Within HSE06@PBE, trigonal ordered MoSe0.5Te1.5 [P3m1] is found to have a calculated smallest valence-to-conduction band gap at the same k-point of 1.370 eV.

Within HSE06@PBE, Mg2SnGeN4 [Pc] (+1.5% biaxial strain in the (100) plane) is found to have a calculated smallest valence-to-conduction band gap at the same k-point of 2.615 eV.

Within GGA-PBE, ZnO [F-43m] is found to have a calculated smallest valence-to-conduction band gap at the same k-point of 0.618 eV. In experiments on it, the band gap is 3.27 eV (zinc blende).

Within PBE0, sphalerite-type cadmium telluride is found to have a calculated smallest valence-to-conduction band gap at the same k-point of 2.137 eV. In experiments on it, the band gap is 1.44 eV.

Within LDA, hexagonal lanthanum oxide (at 2.5 gigapascals) is found to have a calculated smallest valence-to-conduction band gap at the same k-point of 3.801 eV. In the lab, La2O3 (C-form, Ia-3) shows an optical gap of 5.6 eV (film, onset of strong absorption, UV absorption edge).

Within GW (G₀W₀@PBE), cubic NaI (sodium iodide) [Fm-3m] is found to have a calculated smallest valence-to-conduction band gap at the same k-point of 5.845 eV. Experiment gives NaI (Fm-3m) an optical gap of 5.6 eV (lowest absorption peak).

monoclinic In2Al2BAs5 [Cm] was studied in GGA-PBE, where its calculated smallest valence-to-conduction band gap at the same k-point equals 0.408 eV.

Within GW (G₀W₀@PBE), 2H-tungsten diselenide (remark: doubtful) is found to have a calculated smallest valence-to-conduction band gap at the same k-point of 2.130 eV. In the lab, it shows a smallest direct gap of 1.71 eV (2H, 77 K, A exciton transition energy, exciton binding not added).

Within GGA-PBE, cubic boron arsenide [F-43m] is found to have a calculated smallest valence-to-conduction band gap at the same k-point of 3.332 eV. Experimentally, it has a smallest direct gap of 4.12 eV (zinc blende, 300 K, spectroscopic ellipsometry).

Within HSE06@PBE, B1 magnesium selenide (+3% uniaxial deformation along [110]) is found to have a calculated smallest valence-to-conduction band gap at the same k-point of 3.256 eV. In experiments on unstrained MgSe (zincblende, F-43m), the band gap is 4.0 eV.

Within HSE06@PBE, MgZnO2 [R-3m] is found to have a calculated smallest valence-to-conduction band gap at the same k-point of 4.853 eV. Experiment gives MgZnO2 (alloy, P63mc) a band gap of 4.5 eV (film).

zinc blende aluminum antimonide (under biaxial strain of +1.5% in the (001) plane) was studied in GW (G₀W₀@LDA), where its calculated smallest valence-to-conduction band gap at the same k-point equals 1.845 eV. As measured, unstrained AlSb (F-43m) has a smallest direct gap of 2.3 eV.

Within HSE06@PBE, the (11-20) surface of GaAlO3 [R3c] (9.8 Å film) is found to have a calculated smallest valence-to-conduction band gap at the same k-point of 3.963 eV. Experimentally, GaAlO3 (alloy, R-3c) has a band gap of 6.45 eV (film, XPS energy-loss onset).

Within PBE0, MgBe2N2 [P-3m1] (+0.5% uniaxial strain along [0001]) is found to have a calculated smallest valence-to-conduction band gap at the same k-point of 7.085 eV.

The (100) surface of α-cristobalite SiO2 [P43212] (12.6 Å film) was studied in HSE06@PBE, where its calculated smallest valence-to-conduction band gap at the same k-point equals 4.392 eV. Experimentally, bulk SiO2 (P42/mnm) has an optical gap of 8.75 eV (single crystal, 290 K, optical absorption threshold).

Within LDA+U, Pb2TiSnO6 [Pmm2] is found to have a calculated smallest valence-to-conduction band gap at the same k-point of 1.931 eV.

Within r²SCAN, B2NP [P-4m2] (+1.5% uniaxial strain along [001]) is found to have a calculated smallest valence-to-conduction band gap at the same k-point of 0.755 eV.

Within HSE06@PBE, the (110) surface plane of thortveitite-type indium disilicate (thickness t = 5.2 Å) is found to have a calculated smallest valence-to-conduction band gap at the same k-point of 3.766 eV.

Within HSE06@PBE, the (110) surface of LiI [Fm-3m] (8.5 Å film) is found to have a calculated smallest valence-to-conduction band gap at the same k-point of 4.664 eV. In experiments on bulk LiI (Fm-3m), the band gap is 5.9 eV.

cubic PbTiO3 (lead titanate) [Pm-3m] (constrained to the PbSnO3 lattice) was studied in GGA-PBEsol (remark: doubtful), where its calculated smallest valence-to-conduction band gap at the same k-point equals 1.722 eV.

tetragonal ordered Ge0.75Si0.25 [P-4m2] (+3% uniaxial deformation along [001]) was studied in r²SCAN, where its calculated smallest valence-to-conduction band gap at the same k-point equals 0.855 eV.

Within GLLB-SC, trigonal K2PdC2 [P-3m1] (+1.5% uniaxial deformation along [0001]) is found to have a calculated smallest valence-to-conduction band gap at the same k-point of 3.395 eV. Experiment gives unstrained K2PdC2 (P-3m1) a smallest direct gap of 2.55 eV (powder, diffuse reflectance).

Mg2Si [Fm-3m] (+1% biaxial strain in the (110) plane, other dimensions held) was studied in HSE06, where its calculated smallest valence-to-conduction band gap at the same k-point equals 2.409 eV. In the lab, unstrained Mg2Si (Fm-3m) shows a smallest direct gap of 2.17 eV (roughly, at 77 K, by reflectivity).

Within GGA-PBEsol, trigonal Ga3P2As [P3m1] is found to have a calculated smallest valence-to-conduction band gap at the same k-point of 1.187 eV.